Simulation summary

formula	space group	system	method	remark	result	expt.
KLiZrF$_{6}$	P312	-	r²SCAN	-	lowest optical phonon frequency at Γ (imaginary shown as negative) 88.72 cm⁻¹; direction-averaged optical dielectric constant 1.954; directionally averaged long-wavelength refractive index 1.398; n$_{e}$ − n$_{o}$ -0.029	-
ordered W$_{5}$Ge$_{0.5}$Si$_{2.5}$	I422	-	r²SCAN	-	ε$_{2}$ at 3 eV excluding the intraband (Drude) term 21; ε$_{2}$ at 5 eV excluding the intraband (Drude) term 13	-
Zn	P6$_{3}$/mmc	-	r²SCAN	-	400–700 nm absorption cross section per volume of a sphere in water in the small-particle limit 5.2 μm²/μm³; 700–1350 nm absorption cross section per volume of a sphere in water in the small-particle limit 3.7 μm²/μm³	-
monolayer α-In2Se3 (octahedral In down) on 1T-TaS2	-	-	r²SCAN+rVV10	-	unrelaxed work of adhesion 0.261 J/m2; interlayer distance 3.298 angstrom; contact work function 5.198 eV; sheet-induced vacuum level shift -1.138 eV	-
La3ZnAlS7	P63	S vacancy, site 6c at 0.1 0.58 0.27	HSE	further charges may be stable	(+2/0) charge transition level above the VBM 2.13 eV; (+2/0) charge transition level below the CBM 1.18 eV	-
Cs$_{2}$AuTaSe$_{4}$	Fddd	-	r²SCAN+rVV10	-	shortest Ta–Se bond length 2.42 angstrom; shortest Au–Se bond length 2.61 angstrom; shortest Cs–Se bond length 3.59 angstrom	-
LiNbCl$_{6}$	R$\bar{3}$	V$_\text{Li}$	r²SCAN+rVV10 with HSE06 band edges	The perfect crystal gains by a distortion that a defect or a carrier set off in another calculation, so it is probably unstable at 0 K, and these numbers are for the undistorted form	free-to-bound emission linewidth at room temperature (electron capture in charge state 0) 0.65 eV	-
ordered GaSb$_{0.125}$As$_{0.875}$	F$\bar{4}$3m	Cr$_\text{Ga}$, on the 16e position, fractional coordinates 0.13, 0.13, 0.13	HSE	-	luminescence band width at room temperature for capture of a hole by the defect with charge -1 0.20 eV	-
ZrC/GaP(001)	-	-	r²SCAN with HSE06 band edges	this method failed a lab check: a barrier's change between two contacts on one III–V crystal; this method failed a lab check: a barrier's change between two nitrides or other such compounds on Si or Ge	n-SBH 0.97 eV; p-SBH 1.26 eV	-
AlSbO4	I41md	-	r²SCAN with independent particles and G0W0's gap	-	V-number 64.6; polarization anisotropy of the absorption onset 0.98 eV; ε$_{∞}$ (IPA) 3.27; theoretical maximum solar cell efficiency for a film 500 nm thick 0.0 %; α at λ = 589 nm 0.00 per μm	-
Mg$_{3}$Pt$_{4}$In	I4/mmm	-	r²SCAN	-	worst-axis resistivity scaling figure of merit ρ$_{0}$ × λ 17.5 ×10⁻¹⁶ Ω m²	-
LiNb$_{3}$O$_{8}$	P2$_{1}$/c	(001) face, O termination above O, from the bulk band edges	HSE	-	CBM depth below vacuum 5.17 eV	-
Ca2Hf7O16	R-3	(01-12) surface, ending in O over O, O, Hf and Ca, from the bulk band edges	r²SCAN	-	surface IP 7.18 eV	-
ZnVO(SeO$_{3}$)$_{2}$	P2$_{1}$/c	-	r²SCAN+U	-	J$_{s}$ 0.038 T	-
tavorite LiNi(SO$_{4}$)F	-	-	r²SCAN+U	-	number of electrons in occupied 3d states per Ni atom 8.2; DOS-weighted average of E − E$_{VBM}$ over occupied Ni 3d states -2.00 eV; number of electrons in occupied 3p states per S atom 1.2; DOS-weighted average of E − E$_{VBM}$ over occupied S 3p states -6.43 eV; number of electrons in occupied 2p states per O atom 5.0; DOS-weighted average of E − E$_{VBM}$ over occupied O 2p states -3.16 eV	-
MoO(PO4)	Cc	-	r²SCAN+U	-	frequency of the softest optical mode at the Brillouin-zone center 112 cm⁻¹	-
ordered CdTe$_{0.875}$Se$_{0.125}$	F$\bar{4}$3m	Te$_\text{i}$	r²SCAN+rVV10 with HSE06 band edges	-	N$_{unpaired}$ (q = +1) 1; N$_{unpaired}$ (q = 0) 0.00	-
2D heterostructure PtSeTe/Mo$_{0.25}$W$_{0.75}$Te$_{2}$	-	-	HSE06 with r²SCAN's spin-orbit shift	-	theoretical bandgap of Mo$_{0.25}$W$_{0.75}$Te$_{2}$ 1.223 eV; theoretical bandgap of PtSeTe 1.131 eV	-
ordered Sn$_{0.75}$Ge$_{0.25}$S$_{0.25}$Se$_{1.75}$	Cm	Sb$_\text{Se}$ (site 6 of 7), site fraction 1/21	LDA	doubtful: it includes the strain energy of another functional's geometry	ΔE$_{sub}$ 1.33 eV	-
trigonal SrMg$_{2}$Sb$_{2}$(0001) on a trigonal La$_{2}$O$_{3}$(01$\bar{1}$1) substrate, coincidence cell 2	-	-	r²SCAN+rVV10 with HSE06 band edges	-	valence band offset ΔE$_{v}$ (positive if lower in La$_{2}$O$_{3}$) 3.53 eV; conduction band offset ΔE$_{c}$ (positive if lower in La$_{2}$O$_{3}$) -0.448 eV	-
SrAg(SeO$_{3}$)$_{2}$	C2/c	-	r²SCAN	-	vib. free energy (50 K) 59 meV/atom; vib. free energy (100 K) 56 meV/atom; vib. free energy (200 K) 42 meV/atom; vib. free energy (298 K) 19 meV/atom; vib. free energy (600 K) -87 meV/atom; vib. free energy (1000 K) -283 meV/atom	-
Sr3Sc2O6	I4/mmm	-	r²SCAN	-	shear modulus 54.6 GPa; modulus of elasticity in tension 141 GPa; Poisson's ratio σ 0.29; D$_{calc}$ 4.51 g/cm³; bulk modulus −V(∂P/∂V) 112 GPa; A$_{U}$ 0.65	-
C$_{10}$H$_{12}$La$_{2}$O$_{16}$	P2$_{1}$/c	V$_\text{H}$, on the 4e position, fractional coordinates 0.3, 0.72, 0.01	r²SCAN+rVV10 with HSE06 band edges	-	0–0 transition energy for hole capture starting from charge state -1 3.70 eV; mean energy of the phonons coupled to hole capture by a centre of charge -1 138 meV; free-to-bound emission peak (radiative hole capture, initial q = -1) 2.51 eV; luminescence band width at room temperature for capture of a hole by the defect with charge -1 0.96 eV	-
ZnBeO$_{2}$	I$\bar{4}$2d	-	r²SCAN	-	stiffness coefficient c$_{11}$ 279 GPa; stiffness coefficient c$_{12}$ 149 GPa; stiffness coefficient c$_{13}$ 148 GPa; stiffness coefficient c$_{33}$ 215 GPa; stiffness coefficient c$_{44}$ 127 GPa; stiffness coefficient c$_{66}$ 119 GPa	-
Zr3TeSeS4	-	2D form	HSE06@PBE	-	theoretical energy band gap 1.63 eV	-
Mg$_{3}$NCl$_{2}$I	Pm	-	MACE-MPA-0 (machine-learned potential)	-	lowest optical phonon frequency at Γ (imaginary shown as negative) 61.30 cm⁻¹	-
BaCeCuS$_{3}$	Cmcm	-	r²SCAN+rVV10	-	theoretical lowest direct bandgap 0.24 eV	BaCeCuS3 (orthorhombic Eu2CuS3 type, Pnma): band gap = 1.8 eV (powder, 300 K, UV-vis absorption)
Ca$_{2}$MgSe$_{3}$	P$\bar{3}$m1	-	WC	-	electron band mass 0.41 m0	-
SrYAuSe3	Cmcm	-	r²SCAN+rVV10	-	ΔE$_{f}$ -1.69 eV atom⁻¹	-
CeFeC$_{2}$	Cc	-	r²SCAN	-	D$_{calc}$ 7.04 g/cm³; decomposition energy ΔE$_{d}$ (compound minus competing phases) -14 meV/atom; cohesive energy E$_{c}$ 6.21 eV atom⁻¹	-
Pb$_{4}$CdSnS$_{6}$	P$\bar{3}$m1	-	LAK	doubtful: it includes the strain energy of another functional's geometry	ΔE$_{f}$ -0.67 eV atom⁻¹	-
MgGa$_{2}$GeO$_{6}$	C2/c	(110) face, film 12.9 angstroms in thickness	r²SCAN	-	surface formation energy 1.10 J/m2	-